First-principles data

r²SCAN run on ordered Hg0.25Zn0.75Se0.5Te0.5 in P3m1, No. 156 (remark: without LO-TO splitting) finished: highest optical phonon frequency at Γ = 216 1/cm
r²SCAN run on hafnium germanide Hf2Ge in P-62m, No. 189 finished: density of states N(E) averaged over approximately EF ± 0.4 eV = 0.459 states/eV per atom
mBEEF run on CrIr3 in Pm-3m, (111) surface, 4.4 Å film (remark: doubtful: it includes the strain energy of another functional's geometry) finished: surface energy per unit area = 2.66 J/m2
evGW@r2SCAN run on C8H26Al2N4 in P-1, at 4.5 GPa finished: theoretical Eg = 6.72 eV
r2SCAN+rVV10 run on La4 S1 Se2 Sn1 in Imma, No. 74 finished: imaginary part of the interband dielectric function at 3 eV = 5.9, imaginary part of the interband dielectric function at 5 eV = 7.3
r²SCAN run on MgZnSnO4 in I-42d finished: modulus of rigidity = 75 GPa, E-modulus = 195 GPa
HSE run on Al1 Ge1 P1 Sr2(001) in P21/m, No. 11, terminated by Sr over Ge, from the bulk band edges finished: surface IP = 2.17 eV
GGA-PBEsol run on Ge2 N2 O1 in Cmc21, No. 36, +1.5% uniaxial strain along [100] finished: mean atomic volume = 14.1 Å3/atom [observed: unstrained Ge2 N2 O1 (Cmc21): volume 13.68 Å³/atom (diffraction)]
r²SCAN run on η-Nb4Ni2C finished: formation enthalpy = -0.40 eV atom⁻¹
r²SCAN run on lanthanum cerium plutonium nitride La2Ce3PuN6 in C2/m, No. 12 finished: net spin moment = 0.00 Bohr magnetons per atom
r²SCAN run on tungsten silicide W2Si in P-3m1, No. 164 finished: D_calc = 14.80 g cm⁻³, average nearest-neighbor distance = 2.665 Å, lattice constant a = 4.347 Å, unit-cell parameter c = 2.713 Å, mean Si-site bond distance (CN = 14) = 2.857 Å
optB88-vdW run on potassium gold telluride KAuTe in F-43m, No. 216 (remark: without LO-TO splitting) finished: highest optical phonon frequency at Γ = 152 1/cm